r2SCAN+rVV10 predicts that Cs2SrU3S8 [R3m] has an energy above hull (E_hull) of 42 meV/atom, an E_coh of 5.14 eV/atom, a crystal density of 4.44 g cm⁻³ and a formation energy with SOC of -1.846 eV/atom.
HSE06 hybrid DFT gives LaNdO2(O2) [Cm] (temperature: 300) a lattice thermal conductivity along the c axis at 300 K (BTE, HSE06) of 6.58 W/m·K.
r2SCAN meta-GGA gives CaFe2O4-type BaGd2O4 a constant-volume specific heat capacity at 298 K of 0.293 J/(g K).
r2SCAN meta-GGA predicts that C12H10N2O5Pb [Cc] has a r2SCAN-calculated gap in the absence of spin-orbit effects of 3.17 eV.
r2SCAN+rVV10 predicts that Rb2BeMnS4 [Fddd] has an occupation n_4p per Rb atom of 6.0, a mean energy of the filled rubidium 4p states measured from the valence band edge of -10.61 eV, an occupation n_3d per Mn atom of 5.3, a mean energy of the filled manganese 3d states measured from the valence band edge of -2.92 eV, an occupation n_3p per S atom of 4.8 and a mean energy of the filled sulfur 3p states measured from the valence band edge of -2.39 eV.
SevenNet-l3i5 (machine-learned potential) predicts that Co2NiGe2 [R3m] (-0.8% uniaxial strain parallel to [11-20]) has a lowest zone-center optical phonon frequency (negative if imaginary) of 131.2 cm^-1.
r2SCAN+U predicts that BaNiRuO6 [C2] has a crystal density of 5.13 g cm⁻³.
r2SCAN+rVV10 gives BaSr2Au [Cmcm] a d_interlayer (bulk) of 7.33 Å and a shortest interlayer contact distance d_min of 4.47 Å.
r2SCAN+rVV10 gives Ag3Te2 [P4mm] an unscreened intraband plasma energy of 3.44 eV, a minimum unscreened ħω_p over polarizations of 2.83 eV, a lowest plasmon energy of 1.72 eV, a width of the transparent region above the plasmon frequency of 0.00 eV, a solar absorptance of an opaque sample of 57 % and a daylight transmittance of a 10 nm film of 55 %.
Experimentally, ZnAl2S4 (Fd-3m) has a volume of 17.88 Å³/atom (diffraction). LDA+U predicts that ZnAl2S4 [P-42m] has an atomic volume of 19.3 Å³/atom.
r2SCAN meta-GGA gives DyZnIn [P63/mmc] a volume-specific absorption cross-section σ_abs/V of a small sphere in H₂O (400–700 nm) of 17 μm²/μm³ and a volume-specific absorption cross-section σ_abs/V of a small sphere in H₂O (700–1350 nm) of 6.5 μm²/μm³.
r2SCAN meta-GGA gives chalcopyrite CuAlS2 (remark: signs depend on the cell's orientation) a piezo constant e14 of 0.14 C m⁻² and a piezo constant e36 of 0.11 C m⁻².
r2SCAN meta-GGA gives CoPd2Se4 [Imma] a real permittivity ε′ at 633 nm of 2.9 and a dielectric loss factor ε″ at 633 nm wavelength of 19.
r2SCAN+U predicts that AgFe2Mo3O12 [P-1] has a second-order elastic constant C45 of -0.5 GPa, a second-order elastic constant C46 of -0.8 GPa and a second-order elastic constant C56 of 2.1 GPa.
r2SCAN meta-GGA predicts that LaMg4Zn2 [P42/mnm] (remark: elastically unstable) has a second-order elastic constant C11 of 50.4 GPa, a second-order elastic constant C12 of 57.3 GPa, a second-order elastic constant C13 of 34.4 GPa, a second-order elastic constant C33 of 87.0 GPa, a second-order elastic constant C44 of 39.4 GPa and a second-order elastic constant C66 of 25.2 GPa.
r2SCAN meta-GGA predicts that the (10-1) surface plane of TmP5 [P21/m] (2 P termination above TmP2, from the bulk band edges) (remark: 4f levels left out) has an E_vac − E_CBM of 5.34 eV.
r2SCAN+rVV10 predicts that amorphous Si22.4Zn6.8Ti6.4O64.4 (remark: a learned potential made the glass) has a constant-volume specific heat (harmonic approximation, 500 K) of 0.843 J/(g K) and a constant-volume specific heat (harmonic approximation, 600 K) of 0.890 J/(g K).
r2SCAN+rVV10 predicts that C15H9BrMnN3O3 [P-1] has an occupation n_3d per Mn atom of 5.9, a mean energy of the filled manganese 3d states measured from the valence band edge of -1.50 eV, an occupation n_2p per C atom of 2.6, a mean energy of the filled carbon 2p states measured from the valence band edge of -5.40 eV, an occupation n_2p per O atom of 4.4 and a mean energy of the filled oxygen 2p states measured from the valence band edge of -6.14 eV.
r2SCAN meta-GGA gives Ru2IrGa3 [P4/mmm] a formation energy from the elements of -0.40 eV/atom.
r2SCAN+U gives Tl3CdFe2F9 [C2] a conduction-band density-of-states effective mass of 0.58 mₑ, an effective conduction band density of states (300 K) of 1.1e+19 cm⁻³, an energy of the next same-spin conduction band above the lowest conduction band of 1.09 eV, a hole density-of-states effective mass of 37 mₑ, an effective valence band density of states (300 K) of 5.6e+21 cm⁻³ and a VB1–VB2 splitting in the spin channel of the VBM of 1.81 eV.
HSE06 hybrid DFT predicts that ZnBeSe2 [Pna21] has a computed bandgap of 3.64 eV.
r2SCAN meta-GGA predicts that Ba4Sr4Ca3 [C2/m] has a crystal density of 2.74 g cm⁻³.
r2SCAN meta-GGA predicts that the Mössbauer hyperfine parameters of 119Sn in Ti3VSn2N2 [P3m1] has an average Mössbauer isomer shift (IS) referenced to CaSnO3 or SnO2 of 2.02 mm/s.
r2SCAN+rVV10 predicts that NaHgAuSe2 [Pccm] has a zz component of the Na electric-field-gradient tensor in its principal axis system of -0.27 ×10²¹ V/m², a sodium electric field gradient (EFG) asymmetry parameter of 0.93, an abs(C_Q) for Na of 0.667 MHz, a highest nuclear quadrupole resonance frequency of sodium of 0.378 MHz, a zz component of the Se electric-field-gradient tensor in its principal axis system of -7.77 ×10²¹ V/m² and a selenium electric field gradient (EFG) asymmetry parameter of 0.89.